Sn2TeS6 [No. 162] by r²SCAN+rVV10 => basal-plane hole effective mass 1.5 m₀, effective hole mass along the crystallographic c axis 0.80 m₀
B2NP [No. 115] by PET-OMAD-S (machine-learned potential) => B0 234 GPa
chalcopyrite CuBSe2, Bi-for-Se substitution, 5% Bi-doped by LDA (remark: doubtful) => total spin magnetic moment of the cell 0.002 Bohr magnetons, max. atomic spin moment ms 0.001 Bohr magnetons
Ag3CuS2 [No. 141] by r²SCAN => atomic volume 18.3 Å3/atom; vs experiment: volume 18.41 Å³/atom (diffraction)
NaSbTe2 [No. 166] by r²SCAN+rVV10 => formation energy -0.54 eV per atom
HfMnRh2 [No. 123] by r²SCAN => 400–700 nm absorption cross section per volume of a sphere in water in the small-particle limit 11 μm²/μm³, 700–1350 nm absorption cross section per volume of a sphere in water in the small-particle limit 3.8 μm²/μm³
NbNi2Zn3 [P4/mmm], (101) surface, 10.9 Å film by r²SCAN => work function φ 4.50 eV
HfTi2NiCu2Al3 [Amm2] by r²SCAN => CIE 1976 lightness 79, colour parameter a* -1, b* coordinate in CIELAB colour space 7, CIELAB chroma C* 7
Ni2MnGeO6 [R3], at 600 K by r²SCAN+U => single-grain lattice thermal conductivity κl (a axis, 100 nm grain) 5.5 W/m·K, intragranular κ_lat along the b axis (grain size 100 nm) 5.5 W/m·K, intragranular κ_lat along the c axis (grain size 100 nm) 5.3 W/m·K
ScTiP [No. 129] by PBEsol => electronic density of states near the Fermi level (within about 0.2 eV) 0.927 states/eV per atom, VRH shear modulus G 73.47 GPa, Hill-averaged Young's modulus 185.5 GPa, stiffness matrix element C11 184.1 GPa, stiffness matrix element C12 111.4 GPa, stiffness matrix element C13 80.95 GPa
Li2CoP4O12 [No. 13], element: Li by HSE06 => average binding energy per Li atom 5.14 eV, average voltage for full Li extraction 5.14 V, volume expansion on Li insertion, relative to the empty host 4.1 %, E_hull of the fully Li-depleted phase (that phase excluded from the hull) 88 meV per atom, calculated energy gap Eg of the framework with all Li atoms removed 3.07 eV
Ag2Zr3OF12 [No. 166] by r²SCAN => convex hull distance ΔE_hull 0.0 meV per atom, cohesive energy (E_coh) 5.42 eV per atom, D_calc 5.34 g/cm3
Ti4CoNi [No. 124] by r²SCAN => size of the Co NMR quadrupolar coupling CQ 43.7 MHz, frequency of the uppermost Co NQR line 9.37 MHz, zz component of the Ni electric-field-gradient tensor in its principal axis system 0.04 ×10²¹ V/m²
AgCu [No. 129] by HSE06 (remark: doubtful: it includes the strain energy of another functional's geometry) => formation energy 0.06 eV per atom
SrLa2As2 [No. 127] by r²SCAN+rVV10 => DOS at the Fermi level 0.37 per eV per atom
amorphous hafnium zirconium yttrium oxide (Hf0.59Zr0.21Y0.2O1.9) by r²SCAN with HSE06's shift (remark: a learned potential made the glass) => calculated Tauc band gap 5.337 eV, refractive index at 633 nm 2.093
Fr3Lu(PO4)2 [P-3m1] by HSE06 => calculated lowest direct bandgap 6.22 eV, calculated band gap with SOC 6.08 eV, calculated Eg^dir (with SOC) 6.21 eV
CsC8 (cesium graphite) [No. 191] by r²SCAN => ħω_p (intraband, unscreened) 3.89 eV, lowest unscreened intraband plasma energy over electric-field directions 0.94 eV, lowest bulk plasmon energy 2.35 eV, transparency window width above the plasmon energy 0.73 eV, localised surface plasmon Q factor (−ε1/ε2) for 633 nm light 1.5, percentage of solar radiation absorbed by an opaque slab 53 %; vs experiment: CsC8 (phase not stated): plasma energy 2 eV (single crystal, along c, approximate, effective Drude value, E parallel to c, polarized optical reflectance)
MgB4 (magnesium tetraboride) [No. 62] by r²SCAN => calculated E_gap 0.45 eV
Sc3AgZn8 [No. 156] by r²SCAN => imaginary part of the interband dielectric function at 3 eV 12, imaginary part of the interband dielectric function at 5 eV 12
HfSnS4 [No. 10] by HSE06 => high-frequency relative permittivity 6.89, refractive index 2.62, refractive index anisotropy (Δn) 0.690, reflectance R (hν < Eg) 0.201, electronic contribution to the polarizability 21.8 Å³ per formula unit
BaMn2O(PO4)2 [No. 5] by r²SCAN+U => magnetic transition temperature (MFA) 105 K, TCW 105 K, bandwidth of spin-wave excitations 27 meV
LaSbTe [Pnma] by r²SCAN+rVV10 => B0 57 GPa
Sc2TiInN [No. 123] by r²SCAN => 400–700 nm absorption cross section per volume of a sphere in water in the small-particle limit 12 μm²/μm³, 700–1350 nm absorption cross section per volume of a sphere in water in the small-particle limit 4.8 μm²/μm³
NbMn2Ni9 [No. 123], double counting: fixed, bands: r2scan, kelvin: 600 by r²SCAN+DMFT at 600 K with a fixed double counting => relative change in resistivity for a tenfold reduction in the assumed scattering rate 11 %, thermoelectric power factor S²σ of the paramagnetic phase at 600 K from DMFT 0.9 μW/(cm K²), κe(600 K) from paramagnetic DMFT 13.0 W/m·K
TiSn7O16 [No. 71], Sb-for-Sn substitution, Wyckoff position 4j (0.5, 0, 0.38) by r²SCAN with HSE06 band edges (remark: further charges may be stable) => unpaired-spin count for q = +1 0.00, unpaired-spin count for q = 0 1
Cu6ZrWS8 [F-43m] by r²SCAN (remark: signs depend on the cell's orientation) => ionic contribution to the Pockels coefficient r41 0.41 pm/V
GdPdHg [No. 189] by r²SCAN => atomic volume 21.8 Å3/atom
ordered ZnGe0.5Si0.5N2 [No. 4], Si vacancy by r²SCAN with HSE06 band edges (remark: further charges may be stable) => unpaired-spin count for q = +2 0.00, unpaired-spin count for q = +1 1, unpaired-spin count for q = 0 0.00, unpaired-spin count for q = -2 2, unpaired-spin count for q = -3 1, unpaired-spin count for q = -4 0.00
W3Rh2Ir3 [Immm] by r²SCAN => 450 nm reflectance 65 %, 550 nm reflectance 63 %, 633 nm reflectance 64 %, 650 nm reflectance 65 %
amorphous tin germanium gallium oxide (Sn0.71Ge0.15Ga0.14O1.93) by r²SCAN+rVV10 (remark: a learned potential made the glass) => mean Z*_Ga 3.06 e, mean Z*_Ge 3.62 e, mean Z*_O -2.02 e, mean Z*_Sn 4.11 e
γ′-trinickel aluminide by RPBE => polycrystalline shear modulus G 83.3 GPa, Young's modulus (isotropic average) 214 GPa, Poisson's ratio (polycrystalline average) 0.288, stiffness matrix element C11 229 GPa, stiffness matrix element C12 138 GPa, stiffness matrix element C13 138 GPa; vs experiment: shear modulus 77.8 GPa (L1_2), Young's modulus 200 GPa, Poisson's ratio 0.305 (polycrystal, 298 K), C11 223 GPa (single crystal, 300 K), C12 148.6 GPa (cubic L12, single crystal)